Computed values

| Compound | Space group | System | Theory | Remark | Result | observed |
|---|---|---|---|---|---|---|
| CrV2S4 | C2/m | - | r2SCAN | - | abs(C_Q) for V 4.25 MHz; highest pure quadrupole resonance frequency of vanadium 0.874 MHz | - |
| NdEr3S6 | P21/m | N on S's site, site 2e at 0.39 0.25 0.56, in the growth that favours it most | r2SCAN with HSE06 band edges | further charges may be stable | defect formation energy with E_F halfway between the VBM and CBM 1.45 eV | - |
| BeZn₂O₃ | Cmc2₁, orthorhombic | - | r2SCAN | - | κ_l,avg (300 K) 20.35 W/m·K; orientation-averaged phonon thermal conductivity at 300 K for isotopically pure material 21.61 W/m·K | - |
| AgInF₄ | Cmmm, orthorhombic | - | r2SCAN + spin-orbit coupling | - | spin splitting ΔE_VB 0.00 meV; valence-band spin-splitting constant 0.00 eV Å; spin-splitting energy ΔE (CB) 0.00 meV; SOC-induced spin-splitting parameter α (conduction band) 0.00 eV Å | - |
| (100)-oriented Pd₆CuZn₂ surface | Fmmm, orthorhombic | 4.0 Å thick film | vdW-DF-cx | - | average DOS within approximately ±0.2 eV of the Fermi level 0.761 states/eV per atom | - |
| AgPO₃ | R3̄, rhombohedral | - | LDA | - | V/N 10.2 Å^3/atom | AgPO3 (P21/c): volume = 13.11 Å³/atom (diffraction) |
| wolframite-type InNbO₄ | - | interstitial In (Inᵢ) | r2SCAN with HSE06 band edges | further charges may be stable | ZPL for capture of a valence-band hole (initial charge state +1) 3.79 eV; E_rel (h⁺ capture at q = +1) 1.20 eV; mean phonon energy ħω for hole capture at q = +1 47 meV; emission peak energy for radiative hole capture in charge state +1 2.59 eV; free-to-bound emission linewidth at 300 K (hole capture in charge state +1) 0.66 eV | - |
| AlVO₄ | Cmm2, orthorhombic | - | r2SCAN | - | computed band gap 1.87 eV | - |
| BiCrO4 | Cmcm | - | r2SCAN+U and HSE06 | - | wavenumber of the most intense infrared band 846 cm-1; maximum IR mode intensity 2193 km/mol; infrared intensity sum 6739 km/mol; largest ω_LO among the polar modes 987 cm-1 | - |
| AgPdGaO₄ | Imma, orthorhombic | - | r2SCAN shifted to the HSE06 gap | - | a-axis refractive index at 589 nm 4.00; refractive index along the b axis at 589 nm 3.52; c-axis refractive index at 589 nm 3.61 | - |
| ScAl4N5 | I-4m2 | -0.75% uniaxial strain along [100] | PET-MAD-S 1.6+D3(BJ) (machine-learned potential) | - | κ_l,avg (300 K) 109.7 W/m·K; κ_L perpendicular to c at 300 K 140.5 W/m·K; orientation-averaged phonon thermal conductivity at 300 K for isotopically pure material 109.8 W/m·K | - |
| Rb₃Fe₂Cl₉ | P3̄m1, trigonal | - | r2SCAN+U+rVV10 | - | ⟨V_Bader⟩(Rb) 26.2 Å3; ⟨V_Bader⟩(Fe) 9.3 Å3; ⟨V_Bader⟩(Cl) 28.7 Å3 | - |
| Sr3Ni4Si4 | Immm | - | r2SCAN | - | Re ε_r at 633 nm wavelength -3.7; imaginary part of the relative permittivity at 633 nm 11 | - |
| CaGa₂As₂ | P6₃/mmc, hexagonal | positive charge carriers (holes) | r2SCAN + spin-orbit coupling | The undoped crystal's own electrons and holes change the coefficient by 10 μV/K or more up to 10¹⁸ per cm³ at 600 K and up to 10¹⁹ at 900 K, and the second set's often at heavier doping and lower temperature too. Those values hang on the gap, and on giving electrons and holes the same relaxation time. r2SCAN usually makes a gap too narrow. HSE06 gives these bands a gap of 0.47 eV | maximum power factor per unit relaxation time (PF/τ) at 600 K 5.8 ×10¹⁰ W/(m K² s); maximum power factor per unit relaxation time (PF/τ) at 900 K 9.7 ×10¹⁰ W/(m K² s) | - |
| SrAg5In | I-4m2 | - | r2SCAN | - | Re ε_r at 633 nm wavelength -15; imaginary part of the relative permittivity at 633 nm 8.9 | - |
| HfNbV₄ | F4̄3m, cubic | - | r2SCAN | - | C_abs/V of a small sphere in water (400–700 nm) 9.8 μm²/μm³; C_abs/V of a small sphere in water (700–1350 nm) 3.8 μm²/μm³ | - |
| monoclinic Cu2SiS3 | Cc | - | r2SCAN shifted to the HSE06 gap | - | computed blueshift of the absorption onset from the bandgap 0.10 eV; E_onset (direct absorption, α = 10/μm) 2.85 eV; direct-transition absorption coefficient α(589 nm) 4.2 per μm; ideal solar cell efficiency η (thickness L = 0.5 μm, direct absorption) 23.9 % | - |
| Sc₆Zn₂CO | Fm3̄m, cubic | - | r2SCAN | - | electric field gradient (EFG) V_zz at oxygen nuclei 0.00 ×10²¹ V/m² | - |
| TaVF₆ | R3̄m, rhombohedral | - | r2SCAN+U | has imaginary modes | most negative vibrational frequency of the lattice -30 cm-1; frequency of the highest phonon mode 662 cm-1 | - |
| NaCuAs₂Se₄ | Fmm2, orthorhombic | - | r2SCAN | - | shortest Cu–Se bond length 2.39 Å; shortest As–Se bond length 2.55 Å; shortest Na–Se bond length 2.91 Å | - |
| double perovskite Ba₂MgUO₆ | - | - | DD-RSH-CAM | - | computed largest gap near E_F 5.513 eV; computed energy gap between occupied and unoccupied states 5.513 eV | - |
| Bi(0001) on Ta-ended TaN(10−12) (tungsten carbide structure) | - | - | r2SCAN+rVV10 | - | interfacial cleavage energy 2.18 J/m^2; work of adhesion W_ad (at most 2γ_metal) 0.62 J/m^2; contact angle θ 0 deg; metal–substrate distance 1.92 Å | - |
| InS | P63/mmc | - | HSE06 + spin-orbit coupling | - | undoped Seebeck coefficient at 900 K -420 μV/K | - |
| HfₓZr₁₋ₓSe₂ (x = 0.741) | P3̄m1, trigonal | random-alloy phase | r2SCAN+rVV10 | - | ΔE_f -1.55 eV/atom | - |